DFT (r2SCAN) gives triclinic Be4NbVN6 (space group P1, triclinic) a magnetic moment of 0.00 μB/atom.
DFT (r2SCAN) predicts that SrLa5Au6 (space group Cmmm) has a V/N of 26.9 Å³ per atom.
DSH gives monoclinic MgZn3O4 (space group Pm, monoclinic) a calculated Eg of 4.49 eV. When MgZn3O4 (alloy, P63mc) is measured, the band gap is 3.83 eV (film, optical absorption).
DFT (r2SCAN) gives alpha-NbO2 (space group I41/a) an αV/3 at 300 K of 2.1 10⁻⁶/K, a linear thermal expansivity α averaged over the range 300–1000 K of 3.2 10⁻⁶/K, an αL (full QHA, 300 K) of 2.2 10⁻⁶/K, a mean Gruneisen coefficient γ(300 K) of 0.55, a thermal pressure coefficient at 300 K of 1.5 MPa/K and a volumetric expansion from zero-point vibrations relative to the static lattice of 0.46 % of volume. Experiment gives it a Grüneisen parameter of 1.239 (tetragonal, 298 K, Hill average from single-crystal constants, ultrasonic pulse).
DFT (r2SCAN) gives tetragonal V2MnFeIr2Al2 (space group P-4m2, tetragonal) an orbital-resolved DOS at EF for V 3d (eV⁻¹ per V atom) of 0.43, an orbital-resolved DOS at EF for Mn 3d (eV⁻¹ per Mn atom) of 0.18, an orbital-resolved DOS at EF for Fe 3d (eV⁻¹ per Fe atom) of 0.35, an orbital-resolved DOS at EF for Ir 5d (eV⁻¹ per Ir atom) of 0.14 and an orbital-resolved DOS at EF for Al 3p (eV⁻¹ per Al atom) of 0.049.
DFT (r2SCAN) gives alpha-AgGaO2 a gravimetric heat capacity (T = 300 K) of 0.383 J/(g K).
DFT (r2SCAN) gives monoclinic Au6In3Al (space group P21/m, monoclinic) a plasma energy ħω_p of 5.44 eV, an rms electron group velocity at EF of 8.28 ×10⁵ m/s, a ρ0 × λ of 14.6 ×10⁻¹⁶ Ω m², an ωp,min of 4.65 eV, a highest plasma frequency ωp in any direction of 5.97 eV and a ρ × λ (best axis) of 12.7 ×10⁻¹⁶ Ω m².
r2SCAN with spin–orbit coupling gives holes in the valence band of NaCl-type ErP (remark: The undoped crystal's own electrons and holes change the coefficient by 10 μV/K or more up to 10²⁰ per cm³ at 300 K, up to 10²¹ at 600 K and up to 10²¹ at 900 K, and the second set's often at heavier doping and lower temperature too. Those values, of which some even have their sign reversed, hang on the overlap, and on giving electrons and holes the same relaxation time. r2SCAN can close a real gap. In the DFT code and without spin-orbit coupling, HSE06 gives these bands no gap) a Seebeck coefficient S at T = 900 K and doping concentration 1e+18 cm⁻³ of -13 uV/K, a Seebeck coefficient S at T = 900 K and doping concentration 1e+19 cm⁻³ of -13 uV/K, a Seebeck coefficient S at T = 900 K and doping concentration 1e+20 cm⁻³ of -9 uV/K and a Seebeck coefficient S at T = 900 K and doping concentration 1e+21 cm⁻³ of 26 uV/K.
DFT (r2SCAN) gives triclinic AgPd(SO4)2 (space group P-1, triclinic) a ∂Eg/∂p of -38.2 meV/GPa, a calculated V(dE_g/dV) of 1.55 eV, a calculated direct-gap volume deformation potential aV of 1.20 eV, a logarithmic derivative of the magnetic moment with respect to volume of -0.01 and a bulk modulus B of 40.6 GPa.
DFT (r2SCAN) gives La6Ag3Zn (space group P21/m) a Vzz(Zn) of 3.53 ×10²¹ V/m², an asymmetry parameter η of the Zn EFG tensor of 0.37, a Zn quadrupolar coupling magnitude of 10.4 MHz and a highest Zn NQR frequency of 3.05 MHz.
hybrid DFT (HSE06) predicts that orthorhombic Li2NiO2 has a calculated minimum direct band gap of 4.16 eV and a calculated band gap with SOC of 3.78 eV.
DFT (r2SCAN) gives tetragonal HfMoCu (space group P4/nmm, tetragonal) (remark: metallic, and in good metals electrons carry most of the heat) a K/G of 2.16, a P-wave velocity VP of 4.95 km s⁻¹, a transverse speed of sound of 2.65 km s⁻¹, a Debye sound velocity vD of 2.96 km s⁻¹, a Debye temperature of 349 K and a minimum phonon thermal conductivity of 0.89 W/m·K.